tetragonal copper ruthenium oxide (Cu₂RuO₅) (P4mm) was studied in DFT-HSE06, where its theoretical E_g^dir equals 3.17 eV.
Within DFT-HSE06, BaLaBi2Se6 (P21/c) is found to have a theoretical E_g^dir of 1.44 eV, a theoretical band-gap energy (incl. SOC) of 0.58 eV and a theoretical direct band gap with SOC of 1.10 eV.
tetragonal SrMgSF₂ (P4mm) was studied in DFT-HSE06, where its theoretical E_g^dir equals 4.56 eV and its theoretical band-gap energy (incl. SOC) equals 4.52 eV.
Within r²SCAN+U, trigonal strontium manganese titanium oxide (Sr₃MnTi₂O₉) (P3̄m1) is found to have a theoretical E_g^dir of 2.33 eV.
Within HSEsol, trigonal Mg₃Se₂S (P3̄m1) is found to have a theoretical E_g^dir of 3.71 eV, a density of 3.82 g/cm3 and an E_hull (compound itself excluded from the hull) of 11 meV atom⁻¹.
monoclinic barium platinum sulfide (Ba₆PtS₅) (C2/m) was studied in DFT-HSE06, where its theoretical E_g^dir equals 3.35 eV, its theoretical band-gap energy (incl. SOC) equals 3.21 eV and its theoretical direct band gap with SOC equals 3.25 eV.
Within DFT-HSE06, rhombohedral cadmium zinc bromide (Cd₃ZnBr₈) (R3̄m) is found to have a theoretical E_g^dir of 4.15 eV, a theoretical band-gap energy (incl. SOC) of 3.97 eV and a theoretical direct band gap with SOC of 3.99 eV.
Within DFT-HSE06, chalcopyrite CuGaS₂ is found to have a theoretical E_g^dir of 2.15 eV. As measured, CuGaS2 (I-42d) has a band gap of 2.4 eV.
rhombohedral potassium sodium yttrium bromide (KNa₂YBr₆) (R3) was studied in DFT-HSE06, where its theoretical E_g^dir equals 5.82 eV, its theoretical band-gap energy (incl. SOC) equals 5.62 eV and its theoretical direct band gap with SOC equals 5.70 eV.
Within DFT-r2SCAN, monoclinic CsNd(SeO₃)₂ (C2/c) (remark: 4f levels left out) is found to have a theoretical E_g^dir of 4.60 eV.
half-Heusler TiPdSn (F-43m) was studied in DFT-HSE06, where its theoretical E_g^dir equals 1.65 eV, its theoretical band-gap energy (incl. SOC) equals 0.71 eV and its theoretical direct band gap with SOC equals 1.63 eV.
AgSbO3 (Fd-3m) was studied in r²SCANh, where its theoretical E_g^dir equals 1.93 eV. Experiment gives it a band gap of 2.3 eV (powder, spectroscopic ellipsometry).
Within r²SCAN+rVV10, NaTl2CdCl5 (Cmc21) is found to have a theoretical E_g^dir of 3.30 eV and a theoretical band-gap energy (incl. SOC) of 3.04 eV.
CdZnGe2P4 (I-4) was studied in GW (G₀W₀@r²SCAN), where its theoretical E_g^dir equals 1.89 eV, its QP weight at the VBM equals 0.77, its CBM quasiparticle weight Z equals 0.78, its theoretical band-gap energy (incl. SOC) equals 1.87 eV and its theoretical direct band gap with SOC equals 1.88 eV.
Ba2OsOF6 (Cc) was studied in DFT-HSE06, where its theoretical E_g^dir equals 2.44 eV.
Within DFT-HSE06, rhombohedral potassium thallium platinum oxide (K₃Tl₃PtO₈) (R3̄m) is found to have a theoretical E_g^dir of 2.28 eV, a theoretical band-gap energy (incl. SOC) of 2.06 eV and a theoretical direct band gap with SOC of 2.16 eV.
Au(AsF6)F (Imma) was studied in DFT-HSE06, where its theoretical E_g^dir equals 2.73 eV and its theoretical band-gap energy (incl. SOC) equals 2.38 eV.
tetragonal europium gadolinium aluminum oxide (EuGdAlO₄) (I4mm) was studied in DFT-HSE06, where its theoretical E_g^dir equals 1.22 eV.
SrCaGe (Pnma) was studied in DFT-HSE06, where its theoretical E_g^dir equals 0.88 eV.
tetragonal Ga₄GeSb₂Te (I4̄) was studied in DFT-HSE06, where its theoretical E_g^dir equals 0.89 eV and its theoretical band-gap energy (incl. SOC) equals 0.68 eV.
triclinic sodium palladium chromium oxide (Na₂PdCr₂O₈) (P1̄) was studied in DFT-r2SCAN, where its theoretical E_g^dir equals 1.26 eV.
Within DFT-HSE06, orthorhombic BeSiN₂ is found to have a theoretical E_g^dir of 6.67 eV.
rhombohedral indium chromium oxide (InCrO₃) (R3̄) was studied in r²SCAN+U, where its theoretical E_g^dir equals 2.72 eV.
Within DFT-HSE06, Ag4(SO4)Te (P213) is found to have a theoretical E_g^dir of 1.89 eV, a theoretical band-gap energy (incl. SOC) of 1.74 eV and a theoretical direct band gap with SOC of 1.81 eV.
Within AM05, tetragonal SeO₂ (P4₂/mbc) is found to have a theoretical E_g^dir of 3.83 eV.
triclinic rubidium copper manganese chloride (RbCu₂MnCl₈) (P1̄) was studied in r²SCAN+U+rVV10, where its theoretical E_g^dir equals 0.62 eV.
Within DFT-HSE06, orthorhombic potassium gold protactinium telluride (KAuPaTe₃) (Cmcm) is found to have a theoretical E_g^dir of 1.66 eV.
Within DFT-HSE06, trigonal potassium lithium copper fluoride (K₃Li₂CuF₈) (P3̄m1) is found to have a theoretical E_g^dir of 2.19 eV.
Within DFT-r2SCAN, Li4BeF6 (Cc) is found to have a theoretical E_g^dir of 8.88 eV.
Within DFT-HSE06, triclinic C₂₀H₁₄N₄ (P1̄) is found to have a theoretical E_g^dir of 2.79 eV and a theoretical band-gap energy (incl. SOC) of 2.67 eV.
Within DFT-HSE06, rhombohedral rubidium neptunium titanium sulfide (Rb₃Np₃TiS₈) (R3̄m) is found to have a theoretical E_g^dir of 0.42 eV.
tetragonal gadolinium copper oxide (Gd₂CuO₄) (I4/mmm) was studied in HSE06+D3, where its theoretical E_g^dir equals 3.07 eV.